Computed values

With LDA, we obtain for Mo in Im-3m (at 2.5 GPa) an average volume per atom of 15.0 Å^3/atom. Experiment gives Mo (Im-3m) at ambient pressure a volume of 15.57 Å³/atom (diffraction).